[r2SCAN+U] F1 O5 V3 (P-1, #2): average atomic basin volume of vanadium from Bader analysis = 7.3 Å³, average atomic basin volume of oxygen from Bader analysis = 11.8 Å³, average atomic basin volume of fluorine from Bader analysis = 11.2 Å³
[r²SCAN] fluorite ceria: modulus of elasticity in shear = 78.2 GPa, Young's modulus = 206 GPa, ν = 0.32, crystal density = 7.11 g/cm3, bulk modulus B = 192 GPa, universal anisotropy factor AU = 0.92 [experimental value: shear modulus = 82.7 GPa (cubic fluorite, ceramic, ultrasonic shear sound speed and XRD density), Young's modulus = 215 GPa (polycrystal, nanoindentation), Poisson's ratio = 0.311 (cubic), density = 7.3 g/cm³ (given as specific gravity), bulk modulus = 230 GPa (cerianite, powder, isothermal, K' assumed 4, diamond anvil cell XRD)]